* CH4LiO3P (space group P21/c), holes: r2SCAN with spin–orbit coupling (remark: The holes are so heavy that they may hop rather than move in bands, which the calculation assumes) Seebeck coefficient (1e+18 cm⁻³ doping, 600 K) 786 μV/K, Seebeck coefficient (1e+19 cm⁻³ doping, 600 K) 587 μV/K, Seebeck coefficient (1e+20 cm⁻³ doping, 600 K) 389 μV/K, Seebeck coefficient (1e+21 cm⁻³ doping, 600 K) 191 μV/K
* HoB (space group Cmcm): Meep, on r2SCAN wire-grid polarization extinction ratio (PER) at 365 nm 15.7 dB, wire grid polariser transmission at 365 nm 64 %
* C18H10Cl2O2S2 (space group P-1), -3.6% uniaxial strain along [100], other dimensions held: HSE06+D3(BJ) theoretical direct gap E_g,dir 1.990 eV; vs expt.: unstrained C18H10Cl2O2S2 (P-1): optical gap = 2.08 eV (295 K, optical spectroscopy)
* monoclinic Cu2SiS3, Cu self-interstitial: r2SCAN with HSE06 band edges 0–0 transition energy for hole capture starting from charge state -1 1.64 eV, lattice relaxation energy for hole capture by the -1 charge state 0.35 eV, average phonon energy ⟨ħω⟩ for hole trapping at a defect of charge -1 31 meV, S (Huang–Rhys, lower bound) for h⁺ capture at q = -1 11.2, classical activation barrier to radiationless hole capture at a centre of charge -1 1.19 eV, luminescence peak if a centre of charge -1 captures a hole radiatively 1.29 eV
* hexagonal TiB2: PBE formation energy per atom -1.07 eV/atom; vs expt.: formation enthalpy = -323.8 kJ/mol (298 K)
* Pd5RhSc6 (space group Cmmm): r2SCAN Sc 3d PDOS per atom integrated over occupied states 1.7, centre of gravity of the occupied Sc 3d states with respect to the Fermi energy -2.52 eV, Rh 4d PDOS per atom integrated over occupied states 8.5, centre of gravity of the occupied Rh 4d states with respect to the Fermi energy -2.80 eV, Pd 4d PDOS per atom integrated over occupied states 9.3, centre of gravity of the occupied Pd 4d states with respect to the Fermi energy -3.74 eV
* Cm2PN4 (space group Pnma): r2SCAN theoretical band gap in the semiconducting spin channel 3.04 eV
* Mg6YCa5 (space group Immm): r2SCAN Bader volume averaged over Ca sites 18.1 Å³, Bader volume averaged over Y sites 27.4 Å³, Bader volume averaged over Mg sites 41.6 Å³
* NbScSi2O8 (space group I-4m2): HSE06 theoretical E_g 4.49 eV
* Ge7Si9 (space group P1): r2SCAN with spin–orbit coupling (remark: The undoped crystal's own electrons and holes change the coefficient by 10 μV/K or more up to 10¹⁹ per cm³ at 900 K, and the second set's often at heavier doping and lower temperature too. Those values hang on the gap, and on giving electrons and holes the same relaxation time. r2SCAN usually makes a gap too narrow. HSE06 gives these bands a gap of 1.00 eV) intrinsic thermopower at 600 K with a scattering rate proportional to the density of states 264 μV/K, intrinsic thermopower at 900 K with a scattering rate proportional to the density of states 171 μV/K
* BiSnAu2 (space group P-6m2): PET-OMAD-S (machine-learned potential) V/N 23.9 Å^3/atom
* PaSiO4F (space group C2/m): r2SCAN closest Si–O contact distance 1.61 Å, closest Pa–O contact distance 2.10 Å, closest Pa–F contact distance 2.32 Å